Computed values

| crystal | symmetry | case | method | remark | result | experiment |
|---|---|---|---|---|---|---|
| Au2CaGa4Y | Amm2, orthorhombic | Mg_{Ca}, 1 in 4 | HSE06 | - | DOS within ~0.4 eV of EF 0.225 states/eV per atom | - |
| InMgYZn2 | F222, orthorhombic | - | rev-vdW-DF2 | - | DOS within ~0.4 eV of EF 0.482 states/eV per atom | - |
| Al7Ba2Ge | P-4m2, tetragonal | - | HSE06 | - | DOS within ~0.4 eV of EF 0.231 states/eV per atom | - |
| Ag3InSb | Pmmn, orthorhombic | - | PBEsol | - | DOS within ~0.4 eV of EF 0.314 states/eV per atom | - |
| AgNi6S8 | R-3, rhombohedral | neutral Va_{S} (next to 4 Ni), 30-atom cell | HSE06 | - | DOS within ~0.4 eV of EF 0.310 states/eV per atom | - |
| CuGa2Te4 | Fmm2, orthorhombic | - | PBEsol | - | DOS within ~0.4 eV of EF 0.426 states/eV per atom | - |
| C7Cr3Mo3N5W6 | P1, triclinic | +1% biaxial strain in the (001) plane | r2SCAN | - | DOS within ~0.4 eV of EF 0.335 states/eV per atom; strain energy 4.510 meV/atom; mean in-plane stress (negative in compression) 7.280 GPa | - |
| PdRh2Ru | P4/mmm, tetragonal | - | LDA | - | DOS within ~0.4 eV of EF 1.149 states/eV per atom | - |
| AgAl3Cu | I4mm, tetragonal | - | HSE06 | doubtful | DOS within ~0.4 eV of EF 0.287 states/eV per atom | - |
| C3Mo2Ta2 | P-1, triclinic | - | r2SCAN | - | DOS within ~0.4 eV of EF 0.387 states/eV per atom | - |
| VIr2Rh | P4/mmm | - | LDA | - | DOS within ~0.4 eV of EF 0.692 states/eV per atom | - |
| Ag2Al4MoNb | Pmm2, orthorhombic | neutral Mo_{Al} (site 4 of 4), 32-atom cell | r²SCAN+SOC | - | DOS within ~0.4 eV of EF 0.589 states/eV per atom | - |
| Nb2PZr | Cmcm, orthorhombic | neutral P_{Nb}, 24-atom cell | r2SCAN | - | DOS within ~0.4 eV of EF 0.466 states/eV per atom | - |
| Zr5InPb3 | P63/mcm | Ge substituting for In, 1 in 4 | r2SCAN | - | DOS within ~0.4 eV of EF 0.615 states/eV per atom | - |
| NbS12Y6 | R-3, rhombohedral | - | rMS-RPBEl | - | DOS within ~0.4 eV of EF 0.492 states/eV per atom | - |
| A15 IrTi3 | - | Ga_{Ti}, 1 in 24 | r2SCAN | - | DOS within ~0.4 eV of EF 1.155 states/eV per atom | - |
| body-centered cubic V | - | - | r2SCAN | - | DOS within ~0.4 eV of EF 1.611 states/eV per atom; orientationally averaged unscreened plasma frequency 8.210 eV; ⟨ρλ⟩ (orientational average) 3.528 10⁻¹⁶ Ω m² | plasma energy 4.9 eV (295 K, Drude fit) |
| HfPt6Y | Cmmm, orthorhombic | Cmmm order | PBEsol | - | DOS within ~0.4 eV of EF 0.461 states/eV per atom; energy per atom referenced to the P4/mmm atomic arrangement 5.615 meV/atom | - |
| MgZn2-type Re2Sc | - | - | LDA | - | DOS within ~0.4 eV of EF 0.725 states/eV per atom | - |
| Au3Cu2In3Pd | P-62m, hexagonal | neutral Va_{Cu}, 27-atom cell | PBEsol | - | DOS within ~0.4 eV of EF 0.341 states/eV per atom | - |
| Ga3Ge2RuY3 | P31m, trigonal | - | r2SCAN | - | DOS within ~0.4 eV of EF 0.293 states/eV per atom | - |
| AgCu4Ti3 | Pmm2, orthorhombic | Ni_{Ag}, 1 in 4 | PBEsol | - | DOS within ~0.4 eV of EF 0.814 states/eV per atom | - |
| AgAu5Ga | P4/mmm, tetragonal | - | HSE06 | - | DOS within ~0.4 eV of EF 0.249 states/eV per atom | - |
| HfTa2Te6 | C2/m, monoclinic | - | rev-vdW-DF2 | - | DOS within ~0.4 eV of EF 0.534 states/eV per atom | - |